Sr<sub>3</sub>SSe<sub>2</sub> (P-3m1), at a pressure of 0.5 GPa by PBEsol -> cell volume per atom 28.4 Å3/atom
layered double perovskite SnCuLa<sub>2</sub>O<sub>6</sub> by r2SCAN -> cell volume per atom 13.1 Å3/atom
SnPb<sub>2</sub>Ba<sub>3</sub>S<sub>6</sub> (C2) by GAM -> cell volume per atom 31.9 Å3/atom
TlMo2O2Cl7 (P-1) by r2SCAN+U+rVV10 -> cell volume per atom 23.6 Å3/atom
Al<sub>2</sub>In<sub>3</sub>AsSb<sub>4</sub> (I-4m2) by r2SCAN+D3(BJ)-ATM -> cell volume per atom 30.9 Å3/atom
ScIn3AlN5 (R3m), +1% uniaxial strain along [1-100] by HSE06 -> cell volume per atom 14.3 Å3/atom
Co<sub>6</sub>TiTa (Pmm2), -1% (001) biaxial strain by PET-OMat-S (machine-learned potential) -> cell volume per atom 11.8 Å3/atom
trigonal BaSi<sub>2</sub>, uniaxial strain ∥ [1-100]: -3% by r2SCAN -> cell volume per atom 25.2 Å3/atom [measured: unstrained BaSi2 (P-3m1): volume = 25.20 Å³/atom (diffraction)]
Zn<sub>2</sub>CdHgTe<sub>4</sub> (P-4m2) by r2SCAN -> cell volume per atom 31.8 Å3/atom
CaO, -1.6% (111) biaxial strain by LDA -> cell volume per atom 12.8 Å3/atom [measured: unstrained CaO (Fm-3m): volume = 13.95 Å³/atom (298 K, diffraction)]
WAlScO<sub>6</sub> (P312) by PBEsol -> cell volume per atom 10.7 Å3/atom
PtCu2 (C2/m) by r2SCAN -> cell volume per atom 12.9 Å3/atom
V<sub>5</sub>Li<sub>3</sub>O<sub>10</sub> (P-1) by r2SCAN+U -> cell volume per atom 10.1 Å3/atom
Ru<sub>2</sub>V (Immm) by vdW-DF3-opt1 -> cell volume per atom 13.4 Å3/atom
Pt<sub>2</sub>CaSi (Pnma) by r2SCAN -> cell volume per atom 17.5 Å3/atom
irarsite (IrAsS) (P2<sub>1</sub>3) by r2SCAN+D3(BJ) -> cell volume per atom 16.1 Å3/atom